- potassium copper titanium selenide (KCuTiSe$_{3}$) (P2$_{1}$/m, No. 11): r²SCAN E_above_hull 6 meV/atom, crystal binding energy relative to isolated atoms 3.99 eV/atom, D$_{calc}$ 4.57 g cm⁻³
- LuSeCl (F$\bar{4}$3m, No. 216): PBEsol+SOC effective mass of electrons 0.47 m₀
- calcium vanadium oxide (CaV$_{3}$O$_{8}$) (C2/m, No. 12), V 2p photoelectron line, reference: vanadium, in space group 229: r²SCAN initial-state contribution to the binding energy shift 1.75 eV
- sodium plutonium molybdenum oxide (NaPuMo$_{2}$O$_{8}$) (I$\bar{4}$, No. 82): r²SCAN net spin moment 0.42 μ_B/atom
- barium indium oxide (BaIn$_{2}$O$_{4}$) (P2$_{1}$/c, No. 14), indium-on-barium antisite, 4e (0.25, 0.74, 0.31): DD-RSH-CAM ε(0/+1) − E$_{v}$ 3.91 eV, donor ionization energy (0/+1) 0.00 eV
- MgLa$_{2}$SiO$_{6}$ (I4/m, No. 87), +2.4% biaxial strain in (001), no Poisson relaxation: HSE06 calculated minimum direct band gap 5.191 eV, total energy per atom referenced to zero strain 15.26 meV/atom, average of the two in-plane principal stresses (tension taken as positive) 9.077 GPa
- C$_{16}$H$_{20}$N$_{10}$O$_{8}$Zn (P$\bar{1}$, No. 2): r²SCAN+rVV10 shifted to the HSE06 gap long-wavelength refractive index 1.66, electronic contribution to the dielectric constant 2.74, optical constant n at 589 nm 1.69, birefringence in the long-wavelength limit 0.324, birefringence (λ = 589 nm) 0.365, reciprocal dispersive power 26
- C$_{7}$H$_{5}$NO$_{3}$S (P2$_{1}$/c, No. 14): r²SCAN+rVV10 magnitude of e²qQ/h at the S site 10.2 MHz, highest-frequency S NQR line 5.09 MHz
- barium yttrium sulfide (BaY$_{2}$S$_{3}$) (P$\bar{3}$m1, No. 164), (10$\bar{1}$0) facet, 10.3-Å-thick slab: r²SCAN nearest-neighbor distance averaged over all atoms 2.724 angstrom, separation of the film's two opposite outermost atomic planes 9.183 angstrom, shortest interatomic distance 2.563 angstrom
- Ti$_{2}$CoPt$_{9}$ intermetallic (P4/mmm, No. 123): r²SCAN with spin–orbit coupling magneto-crystalline anisotropy energy density K$_{MCA}$ 0.63 MJ/m³, magnetic anisotropy ΔE 0.71 meV per magnetic atom
- InGaAl5P7 (#160): PET-OMat-S (machine-learned potential) (remark: without LO-TO splitting) top zone-centre optical mode 462 cm^-1
- Zr$_{2}$Co$_{2}$In intermetallic (P4/mbm, No. 127), single manganese impurity atom: r²SCAN (remark: it replaces Co; with a chemical potential of -0.11 eV for the replaced atom) ΔH$_{sol}$ (elemental solute reference) 0.42 eV
- copper manganese oxide (Cu$_{3}$Mn$_{3}$O$_{8}$) (P4$_{3}$2$_{1}$2, No. 96): r²SCAN+U net spin moment 0.57 μ_B/atom
- K2PmDySe4 (P2/m): r²SCAN+rVV10 (remark: 4f levels left out) calculated band gap 2.17 eV
- calcium indium germanide (Ca$_{4}$InGe) (C2/c, No. 15): r²SCAN unscreened plasma energy of the conduction electrons 2.32 eV, minimum unscreened plasma energy over polarizations 0.43 eV, lowest volume plasmon energy E$_{p}$ 6.80 eV, quasi-static Q$_{LSPR}$ (−ε$_{1}$/ε$_{2}$) at 633 nm 0.42, solar absorptivity of the opaque material 44 %, daylight transmission at 10 nm thickness 40 %
- silver copper sulfide (Ag$_{3}$CuS$_{2}$) (I4$_{1}$/a, No. 88), -0.8% equibiaxial strain in (001): PBEsol cell volume per atom 17.9 Å³/atom [expt.: unstrained Ag3CuS2 (I41/amd): volume 18.41 Å³/atom (diffraction)]